Simulation summary

Within GLLB-SC, wurtzite BeTe [P6_3mc, no. 186] is found to have a theoretical smallest direct gap of 4.003 eV. As measured, BeTe (zinc blende, F-43m) has a smallest direct gap of 4.1 eV (300 K, optical reflection).

magnesite (MgCO3) (pressurized to 6 GPa) was studied in PBEsol (remark: without LO-TO splitting), where its top optical phonon equals 1476 cm-1. Experimentally, MgCO3 (R-3c) at ambient pressure has a highest zone-centre phonon of 1446 cm⁻¹ (single crystal, Raman).

Within PBEsol, ordered In0.5Al0.5O [R-3m, no. 166] (in the unit cell of HgAlO2) is found to have a density of states within about 0.2 eV of the Fermi level of 0.108 states/eV per atom.

Within a calculation of effective masses (r2SCAN on HSE06's structure, without spin-orbit coupling), SnP2S6 [R3, no. 146] is found to have a mean hole mass of 1.46 mₑ, a density-of-states mass of the electrons of 0.66 mₑ, an electron mass in the lightest direction of 0.57 mₑ, an electron mass in the heaviest direction of 1.15 mₑ, an electrons' distance to the next band at their edge of 2.37 eV and a density-of-states mass of the holes of 5.15 mₑ.

Within PBE+D3(BJ), an atomically thin sheet of Y2BNBr2 [Cm, no. 8] (2-layer slab) is found to have a cleavage energy of 0.25 J/m2.

Within r2SCAN+rVV10, against HSE06's band edges, S on Cl's site in Cs3Sb2Cl9 [R3m] is found to have a dopant's acceptor level above the valence-band top of 1.56 eV and a defect's deepest level, from the nearer band edge of 1.56 eV.

BaTl2Bi [Fm-3m, no. 225] was studied in PBEsol, where its volume equals 32.1 Å³/atom.

Within HSEsol, YHSe [P6_3/mmc, no. 194] is found to have a volume of 16.1 Å³/atom.